Simulation summary

Task: estimate the r2SCAN meta-GGA result for FeHC5O4 (C2/m).
Answer: absorption of a small sphere in water (400 to 700 nm) 2.8 μm²/μm³ and absorption of a small sphere in water (700 to 1350 nm) 4.6 μm²/μm³

Task: estimate the r2SCAN meta-GGA result for orthorhombic Co2FeMn (Imm2).
Answer: mean Bader charge (Mn) 0.41 e, mean Bader charge (Fe) 0.16 e and mean Bader charge (Co) -0.28 e

Q: What does r2SCAN meta-GGA give for orthorhombic Au3Zn5Zr2 (Cmc2_1)?
A: The plasma frequency is 3.44 eV, the rms Fermi velocity is 4.37 ×10⁵ m/s, the resistivity times mean free path is 19.2 ×10⁻¹⁶ Ω m², the lowest plasma frequency is 1.92 eV, the highest plasma frequency is 4.45 eV and the resistivity times mean free path along best axis is 11.7 ×10⁻¹⁶ Ω m².

Q: What does DFT (PBEsol) give for vacancy-ordered double perovskite rubidium hexachlorostannate(IV) (under uniaxial strain of -1% in the [001] direction)?
A: The volume is 28.6 Å³/atom.
In the lab, unstrained Rb2SnCl6 (Fm-3m) shows a volume of 28.94 Å³/atom (diffraction).

Task: estimate the r2SCAN+rVV10 result for TiVS4 (C2/m).
Answer: wavelength (dip in reflectance) 450 nm and reflectance (dip in reflectance) 27 %

Q: What does r2SCAN+rVV10 with HSE06 band edges give for orthorhombic YGe(010) on orthorhombic CaB2O4(001) (remark: this method failed a lab check: a barrier's change between two metals on one substrate)?
A: The electron barrier is 1.57 eV and the hole barrier is 5.65 eV.

Q: What does HSE06 hybrid DFT give for cubic Bi12HfO20 (I23)?
A: The theoretical band gap is 3.37 eV.

Q: What does PET-OMat-S (machine-learned potential) give for Co6ZnGaPb4 (P6/mmm)?
A: The bulk modulus is 93 GPa.

Q: What does r2SCAN meta-GGA give for a random alloy of Cr0.5Mn0.5As (P6_3/mmc)?
A: The formation energy is -0.42 eV/atom.

Q: What does r2SCAN meta-GGA give for monoclinic N5NpSr5 (C2)?
A: The electrons per atom (filled shells, Np 6d) is 2.2, the band centre from the valence band top (filled shells, Np 6d) is -2.29 eV, the electrons per atom (filled shells, Np 5f) is 3.8, the band centre from the valence band top (filled shells, Np 5f) is -0.95 eV, the electrons per atom (filled shells, N 2p) is 4.4 and the band centre from the valence band top (filled shells, N 2p) is -1.45 eV.

Q: What does r2SCAN+rVV10 shifted to the HSE06 gap give for orthorhombic NiRb2Sb2 (Cmcm)?
A: The refractive index at long wavelengths is 2.86, the electronic permittivity is 8.19, the refractive index at 589 nm is 3.43, the birefringence at long wavelengths is 0.455, the birefringence at 589 nm is 0.917 and the onset of direct absorption at 1 per μm is 1.73 eV.

Q: What does r2SCAN meta-GGA give for hexagonal calcium hydroxybromide (Ca(OH)Br) (P6_3mc)?
A: The theoretical least direct gap is 5.20 eV.

Task: estimate the r2SCAN+rVV10 result for Sr2ZnAsP (Cmc21).
Answer: electron mass (along c) 0.20 m_e, electron mass (along a) 0.23 m_e and electron mass (along b) 0.28 m_e

Task: estimate the r2SCAN meta-GGA result for Ce(SeO3)2 (P21/c).
Answer: energy above hull 0.0 meV/atom, cohesive energy 4.68 eV/atom and density 4.90 g/cm³

Task: estimate the r2SCAN meta-GGA result for hexagonal AlSc2 (P6_3/mmc).
Answer: formation energy -0.38 eV/atom

Task: estimate the r2SCAN+rVV10 result for rhombohedral Nd3Rb4Se8Sm (R-3m).
Answer: volume 32.0 Å³/atom